DFT results

[r2SCAN+rVV10] CdN2H6I2 (C2/m, No. 12): electron density of states mass = 0.32 m_e, effective density of conduction states at 300 K = 4.5e+18 per cm³, distance to the next conduction band = 1.41 eV, hole mass = 1.1 m_e, hole density of states mass = 2.5 m_e, effective density of valence states at 300 K = 1e+20 per cm³
[r2SCAN with HSE06 band edges] TmRbO2 (R-3m, No. 166), Tm_{Rb} center, under the most favorable growth conditions for the defect (remark: further charges may be stable): formation energy with Fermi level in mid gap = 1.52 eV
[r2SCAN] WSnCu6S8 (F-43m, No. 216): volume = 19.7 Å³ per atom
[r2SCAN] ZrNi2Sb (P63/mmc, No. 194) (remark: without LO-TO splitting): top optical phonon = 231 cm⁻¹
[r2SCAN+rVV10] perovskite ZrBaS3, 300 K: lattice thermal conductivity = 2.0 W/(m K), isotopically pure lattice thermal conductivity = 2.0 W/(m K), lattice thermal conductivity in 100 nm grains = 1.7 W/(m K), lattice thermal diffusivity = 1.3 mm²/s, isochoric heat capacity = 1.55 MJ/(m³ K), heat capacity weighted anharmonic linewidth percent of frequency = 4.4 [observed: thermal conductivity 1.55 W/(m K) (295 K, time-domain thermoreflectance)]
[r2SCAN+rVV10] In5KS8 (Cm, No. 8): volume = 23.5 Å³ per atom
[r2SCAN] Al5C3N (P63mc, No. 186), aluminum 2p core state, reference: aluminium, in space group 225: binding energy from the valence band top = 72.88 eV, binding energy shift = 0.18 eV, initial state part of the shift = -1.11 eV, screening part of the shift = 1.29 eV
[HSE06] Mo3RuN4 (P-3m1): energy of formation = -0.14 eV per atom
[a model fitted to full electron-phonon transport (PBEsol, on bands fitted to HSE06's, with spin-orbit coupling)] Y2TeSe2 (Immm, No. 71): best power factor with holes, as a mean over directions, by a model fitted to full matrix elements = 3.6 μW/(cm K²)
[MACE-MPA-0 (machine-learned potential)] Al6CuAgIr2 (P3m1, No. 156): lowest optical phonon at the zone centre (negative if imaginary) = 64.86 cm⁻¹
[r2SCAN+rVV10 shifted to the HSE06 gap] CdCa4Se5 (R-3m, No. 166): onset of direct absorption at 1 per μm = 3.31 eV, calculated onset above band gap = 0.26 eV, onset of direct absorption at 10 per μm = 3.86 eV, direct absorption at 589 nm = 0.00 per μm, efficiency of an ideal solar cell 0.5 μm thick by direct absorption = 2.0 %
[r2SCAN] AlZn2Sr6 (Immm, No. 71): energy of formation = -0.11 eV per atom
[r2SCAN with HSE06 band edges] GaIn3O6 (Ia-3, No. 206), Si_{Ga} center (remark: further charges may be stable): transition level above valence band (+1/0) = 2.72 eV, transition level below conduction band (+1/0) = 0.02 eV
[r2SCAN+U] IrNi2ZnO6 (R3, No. 146), 300 K: frequency below which heat is carried (50%) = 60 cm-1, frequency below which heat is carried (90%) = 118 cm-1
[HSE06] La2SrO4 (Fd-3m, No. 227): calculated band gap = 5.16 eV
[r2SCAN+rVV10] Cu2SrCs2Cl6 (C2/m, No. 12): energy of formation = -1.86 eV per atom
[r2SCAN+SOC] Fe2P-type Pt2Ge (P-62m, No. 189): density of states within about 0.4 eV of the Fermi level = 0.238 states/eV per atom
[r2SCAN] Sc2Mg2PtCuZn2 (P-4m2): states at the Fermi level = 0.53 per eV per atom
[r2SCAN+rVV10 with HSE06 band edges] R-3m Ba2NF(10-14) on F-43m SiGe(110): valence offset (film less substrate) = -0.601 eV, conduction offset (film less substrate) = 0.229 eV
[r2SCAN] Ti2ScN3 (C2/m, No. 12): density = 5.05 g/cm³, energy above competing phases = 8 meV/atom, cohesive energy = 6.64 eV/atom, states at Fermi level = 0.36 per eV per atom
[PBEsol] TiIrRhIn (I-4m2): resistivity at 300 K = 12.9 μΩ cm
[r2SCAN] AuSn2Sb (R-3m), (11-20) surface, 6.3 Å film: mean distance to the nearest neighbour = 2.807 Å, distance between the film's outermost nuclei = 4.414 Å, shortest distance between two atoms = 2.714 Å
[r2SCAN+D3(BJ)+SOC] AlLu4Mg3 (P4/mmm, No. 123): calculated band gap = 0.00 eV
[r2SCAN+rVV10] LaCaSr2S4 (P2/m, No. 10): elastic constant (C44) = 54.0 GPa, elastic constant (C55) = 52.6 GPa, elastic constant (C66) = 41.2 GPa, elastic constant (C15) = -17.3 GPa, elastic constant (C25) = 17.9 GPa, elastic constant (C35) = -0.3 GPa
[r2SCAN] GaBa3N3 (P63/m, No. 176), 600 K: lattice thermal conductivity = 1.3 W/(m K), isotopically pure lattice thermal conductivity = 1.3 W/(m K), lattice thermal conductivity in 100 nm grains = 1.0 W/(m K), lattice thermal diffusivity = 0.72 mm²/s, isochoric heat capacity = 1.75 MJ/(m³ K), heat capacity weighted anharmonic linewidth percent of frequency = 7.5
[r2SCAN+rVV10] I4/mmm Dy2O2Te(101) on Imma Zn2SnO4(001) [spinel (100)]: work of separation = 1.77 J/m², shortest distance across = 1.90 Å, interface dipole = -1.35 eV
[r2SCAN] CuAgF4 (C2/c, No. 15): electron mass (along b) = 1.0 m_e, electron mass (at 5° from the normal to the ab plane) = 2.6 m_e, electron mass (at 5° from a) = 7.1 m_e
[r2SCAN] Ga3Mg8Ge2 (Cmmm, No. 65): mean interband ε2 from 800 to 2500 nm = 27
[r2SCAN] InKSb4 (Pnma, No. 62), temperature: 300: lattice thermal conductivity along c at 300 K by the Boltzmann equation in r2SCAN = 0.52 W/(m K)
[r2SCAN+U+rVV10] Cu2LuO4 (I41/a, No. 88): shear modulus = 78 GPa, Young's modulus = 205 GPa
[r2SCAN+rVV10] amorphous B58Ge18Si18Zn6 oxide (remark: a learned potential made the glass; the cells have voids): density = 2.45 g/cm³
[r2SCAN] PdHoAs (Pnma, No. 62), (2 1 0) facet, As-terminated, with Ho beneath: surface energy = 0.96 J/m²